Calculated properties

formula & symmetry & method & remark & volume [Å³/atom] & observed \\
\hline
P3RbZn4 & P4/mmm, tetragonal & r²SCAN & - & 20.6 & volume = 20.74 Å³/atom (200 K, diffraction) \\
ordered Y2Si2.5Ge0.5 & C2/m, monoclinic & PBEsol & - & 19.6 & - \\
Ba3Nb5O14N & P4bm & r2SCANh & - & 14.0 & - \\
Al5Co2Cu2Ru & Amm2, orthorhombic & HSE06 & doubtful & 12.7 & - \\
Ag2CdSiSe2Te2 & Cm & PBEsol & - & 27.6 & - \\
Mn3O8Zn2 & C2/m, monoclinic & r²SCAN & - & 10.2 & - \\
SrCu2GaSi & Imm2 & r²SCAN & - & 18.1 & - \\
Cr2O12Si5 & F222, orthorhombic & r2SCAN+U & - & 13.7 & - \\
YRh5 & P6/mmm & r²SCAN & - & 16.6 & volume = 16.38 Å³/atom (diffraction) \\
Mn7Pd3 & C2/m, monoclinic & PET-OMat-S (machine-learned potential) & - & 14.6 & - \\
Ge2Pb7Sn3 & P3m1, trigonal & PET-OMat-S (machine-learned potential) & - & 38.4 & - \\
Li4PaS8Sc3 & R-3m, rhombohedral & r²SCAN & - & 18.7 & - \\